Computed values

Fe$_4$Ti$_3$Ge$_2$Si$_2$ [Immm]; r²SCAN; volume: 14 Å³/atom
MnYGe [P4/nmm]; r²SCAN; volume: 20 Å³/atom; vs experimental value: MnYGe (Pnma): volume 19.69 Å³/atom (diffraction)
Y$_2$GeCl$_2$ [C2/m]; r2SCAN+D3(BJ)-ATM; volume: 26 Å³/atom
Rb2In2PbSn [P4mm]; MACE-MPA-0 (machine-learned potential); volume: 38 Å³/atom
VNi4S4 [I-42m]; HSE; volume: 15 Å³/atom
SnGaPu [P6/mmm]; SevenNet-0 (machine-learned potential); volume: 23 Å³/atom
HgAgCuI$_4$ [I$\bar{4}$]; GGA-PBEsol; volume: 34 Å³/atom
Al$_3$Ga$_3$In$_2$As$_8$ [P3m1]; PET-OMat-S (machine-learned potential); volume: 25 Å³/atom
tetragonal perovskite MnKF$_3$ [I4/mcm]; LDA (remark: not the ground state); volume: 14 Å³/atom; vs experimental value: MnKF3 (Pm-3m): volume 14.70 Å³/atom (298 K, diffraction)
Al$_3$Cu$_2$Pd [P4/mmm], +1.6% isotropic strain within the (001) plane; MACE-MPA-0 (machine-learned potential); volume: 14 Å³/atom
GaZnSr$_2$ [P2$_1$/m]; r²SCAN; volume: 31 Å³/atom
AuPd$_2$Cs$_2$ [R$\bar{3}$m]; r²SCAN; volume: 42 Å³/atom
AlHf$_5$ [Cmmm]; GGA-PBEsol; volume: 20 Å³/atom
RhV$_2$S$_4$Se$_2$ [P3m1]; r2SCAN+rVV10; volume: 19 Å³/atom
InAgSe$_2$ [R$\bar{3}$m]; r2SCAN+rVV10; volume: 22 Å³/atom; vs experimental value: InAgSe2 (I-42d): volume 27.00 Å³/atom (diffraction)
Sn$_2$MgO$_5$ [Cmcm]; GGA-PBEsol; volume: 13 Å³/atom
Be$_2$(AsO$_4$)(OH)·2H$_2$O [P2$_1$/c]; r2SCAN+rVV10; volume: 10 Å³/atom
Zn$_{15}$Ge$_{16}$SbP$_{32}$ [I$\bar{4}$]; r²SCAN; volume: 20 Å³/atom
WLa$_2$O$_6$ [Pbca]; r²SCAN; volume: 14 Å³/atom; vs experimental value: WLa2O6 (Pmn21): volume 15.04 Å³/atom (298 K, diffraction)
ordered Mg$_{0.5}$Zn$_{0.5}$Se [I$\bar{4}$2d]; SCAN+rVV10; volume: 24 Å³/atom
CuBeAlO4 [Pnma]; r2SCAN+U; volume: 8 Å³/atom
Al$_{10}$Fe$_2$U [Cmcm]; r²SCAN; volume: 15 Å³/atom
In$_4$NP$_2$Bi [Pmm2]; GGA-PBEsol; volume: 25 Å³/atom
Ru$_2$LaSiP [I4mm]; r²SCAN; volume: 17 Å³/atom